Calculations on RuTe₂(100) deposited on Cu₂HgSiTe₄(001) with r2SCAN+rVV10 yield an interface separation energy of 0.77 J/m2, a minimum interfacial distance of 2.70 angstrom and an interface dipole of 0.37 eV.
With r2SCAN, we obtain for Mg3Ta6O11 in P-3m1 a phonon contribution to the Helmholtz free energy (T = 50 K) of 66 meV per atom, a phonon contribution to the Helmholtz free energy (T = 100 K) of 65 meV per atom, a phonon contribution to the Helmholtz free energy (T = 200 K) of 58 meV per atom, a phonon contribution to the Helmholtz free energy (T = 298 K) of 43 meV per atom, a phonon contribution to the Helmholtz free energy (T = 600 K) of -39 meV per atom and a phonon contribution to the Helmholtz free energy (T = 1000 K) of -203 meV per atom.
Calculations on Ag₄In₃Sn in Pmm2, #25 with r2SCAN yield a L* value of 92, a CIELAB a* of 0.00, a CIELAB b* of 1 and a CIELAB chroma C* of 1.
With r2SCAN, we obtain for CaPt₂ScTi in I4̄m2, #119 a real part of the relative permittivity at 633 nm of 1.7 and an Im(ε) at 633 nm of 16.
With PBEsol, we obtain for Fe₂Nb₃V₃ in Fmmm, #69 (Fmmm order with 75% unlike pairs) a mean atomic volume of 13.8 Å³/atom.
With r2SCAN, we obtain for In₃Ru(100) surface in P4₂/mnm, #136 (terminated by a half-occupied layer of In, with RuIn₂ beneath, from the bulk band edges) an E_vac − E_CBM of 3.78 eV.
Calculations on GdLiPdSn in F4̄3m, #216 with r2SCAN yield a convex hull distance ΔE_hull of 0.0 meV per atom, a cohesive energy of the solid of 4.05 eV per atom, a ρ of 8.39 g/cm³ and a formation energy with SOC of -0.815 eV per atom.
With r2SCAN, we obtain for Ag2CuF4 in Cmmm (remark: has imaginary modes; without LO-TO splitting) a highest-frequency Γ mode without LO–TO splitting of 477 cm^-1.
Calculations on Ca2ZrPbO6 in R3 with HSE06 yield an elastic stiffness c33 of 188.8 GPa, an elastic stiffness c44 of 69.29 GPa, a Poisson's ratio (Hill) of 0.296, an aggregate compressional wave velocity VP of 6.365 km s⁻¹, a speed of sound (shear waves, polycrystal) of 3.427 km s⁻¹ and a Debye temperature (elastic) of 477.7 K.
With r2SCAN shifted to the HSE06 gap, we obtain for AlPO4 in P21 a long-wavelength limit of the optical refractive index n∞ of 1.44, a high-frequency dielectric constant ε∞ of 2.09, a n at 589 nm of 1.45, a long-wavelength birefringence of 0.004, a Δn at 589 nm of 0.004 and a reciprocal dispersive power of 89. Experiment gives AlPO4 (P3221) an electronic permittivity of 2.32 (in the basal plane, optical value quoted from Weber's handbook). Experiment gives AlPO4 (berlinite) a refractive index of 1.529 (at 589 nm, single tabulated index).
Calculations on MoNb₂Ti₄ in P1̄, #2 with r2SCAN yield a density of electronic states at εF of 1.17 per eV per atom.
Calculations on Mn₃O₁₂Se₄ in P1̄, #2 with r2SCAN+U+rVV10 shifted to the HSE06 gap yield a long-wavelength limit of the optical refractive index n∞ of 2.03, a high-frequency dielectric constant ε∞ of 4.11, a n at 589 nm of 2.17, a long-wavelength birefringence of 0.164, a Δn at 589 nm of 0.270 and a direct absorption onset at α = 1 μm⁻¹ of 2.01 eV.